potassium bromoplatinite in No. 123; DFT (PBEsol); density ρ: 4.242 g/cc; average nearest-neighbour interatomic distance: 2.703 Å; a-axis lattice constant: 7.314 Å; length of lattice vector c: 4.339 Å; mean distance between the platinum site and the 4 closest atoms: 2.433 Å; vs experiment: a = 7.35, c = 4.326 Å (cell quoted from ICSD 6063)
ordered Ge0.5Si2.5N4 in No. 6, neutral V_N (site 4 of 8), periodic cell with 28 atoms; DFT (PBEsol); calculated E_LUMO − E_HOMO: 0.000 eV
NbSiAs in No. 129, biaxially strained by -2.4% in the (001) plane; DFT (LDA); mean density of states in a window of roughly ±0.2 eV centred on EF: 0.186 states/eV per atom
Y-Ir-Pd-Tl compound Y3IrPd2Tl3 in No. 174; DFT (r2SCAN); ΔHf: -0.70 eV per atom
rubidium mercury selenide (Rb2HgSe2) in No. 55; r²SCAN+rVV10; static dielectric constant ε0: 6.8
potassium iridium boride (KIr2B2) in No. 139; DFT (r2SCAN); density ρ: 8.12 g/cc; cohesive energy: 5.83 eV per atom; DOS at EF: 0.238 per eV per atom
rock-salt MnTe in Fm-3m, (311) surface; r²SCAN+rVV10 (remark: perhaps lowered by a distortion); specific surface energy: 0.55 J/m^2
cadmium manganese zinc telluride (CdMn2ZnTe4) in No. 8, biaxially strained by -1% in the (001) plane; DFT (PBEsol); magnetic moment: 1.25 Bohr magnetons per atom